According to r2SCAN+rVV10, SbH3F8 (P21) has a nearest neighbours (H–F) of 0.94 Å and a nearest neighbours (Sb–F) of 1.86 Å. At the DD-RSH-CAM level, an Ag_Mo center (site 1 of 2) in β-MgMoO4 (C2/m) (site fraction 1/4) shows a calculated widest gap near the Fermi level of 4.296 eV, a calculated gap between filled and empty levels of 4.296 eV, a net spin moment of the cell of 3 μB and a largest spin moment on one atom of 0.858 μB. In the lab, MgMoO4 (C2/m) shows an optical gap of 4.97 eV (the energy at which the edge's Urbach tails converge, from 100 to 500 K, by optical absorption, on a single crystal). According to DFT (r2SCAN), YSc2SnB (P4/mmm) has a states at the Fermi level of 0.22 per eV per atom. At the HSE06+D3(BJ) level, C4H9N7 (P21/m) (under 6 GPa pressure) shows a calculated smallest direct gap of 5.918 eV. At the DFT (r2SCAN) level, Sc2NiIr3Si4 (P-4m2) shows a plasma frequency of 3.86 eV, a rms Fermi velocity of 4.85 ×10⁵ m/s, a resistivity times mean free path of 16.8 ×10⁻¹⁶ Ω m², a lowest plasma frequency of 2.46 eV, a highest plasma frequency of 4.40 eV and a resistivity times mean free path along best axis of 12.8 ×10⁻¹⁶ Ω m². At the r2SCAN+rVV10 level, Ba3In4Bi4 (Immm) shows a mean interband ε2 from 800 to 2500 nm of 27. At the r2SCAN+rVV10 level, Cs2CePa2Se6 (C2/m) shows a magnetic moment of 0.36 μB per atom. At the DFT (r2SCAN) level, LiCrAl6 (P4/mmm) shows a volume of 15.2 Å³ per atom. At the r2SCAN+rVV10 shifted to the HSE06 gap level, Tl3TmY2S6 (C2/m) (remark: 4f levels left out) shows a calculated onset above band gap of 1.30 eV, an onset of direct absorption at 10 per μm of 3.69 eV, a direct absorption at 589 nm of 0.00 per μm and an efficiency of an ideal solar cell 0.5 μm thick by direct absorption of 1.3 %. According to r2SCAN+rVV10, Sr4N2Cl5 (Immm) has a hole mass (along a) of 0.95 m_e, a hole mass (along c) of 6.3 m_e and a hole mass (along b) of 34 m_e. At the r2SCAN+rVV10 level, a self-trapped electron in Sr2Si2Se5 (P21/c) shows a trapping energy of 0.22 eV, a level below conduction band of 0.85 eV and a distortion energy of 0.63 eV. According to DFT (r2SCAN), Y3Co4Ge4 (I-43m) has a field gradient Vzz (Y) of -16.2 ×10²¹ V/m², a field gradient's asymmetry (Y) of 0.00, a field gradient Vzz (Co) of 0.03 ×10²¹ V/m², a field gradient Vzz (Ge) of -10.8 ×10²¹ V/m², a field gradient's asymmetry (Ge) of 0.00 and a quadrupole coupling size (Ge) of 51.0 MHz. According to DFT (r2SCAN), Dy6Co2Ga (Immm) has a volume of 23.9 Å³ per atom. At the DFT (r2SCAN) level, Ga9As8N (P31m) shows a volume of 21.2 Å³ per atom. At the r2SCAN+rVV10 level, SrV2F12 (P-4m2) shows a field gradient Vzz (Sr) of 1.97 ×10²¹ V/m², a field gradient's asymmetry (Sr) of 0.00, a quadrupole coupling size (Sr) of 14.5 MHz, a highest NQR line (Sr) of 2.42 MHz, a field gradient Vzz (V) of 1.59 ×10²¹ V/m² and a field gradient's asymmetry (V) of 0.99. According to hybrid DFT (HSE06), ZnMoN2 (P63/mmc) has a calculated least direct gap of 2.37 eV and a calculated band gap with spin-orbit coupling of 0.98 eV.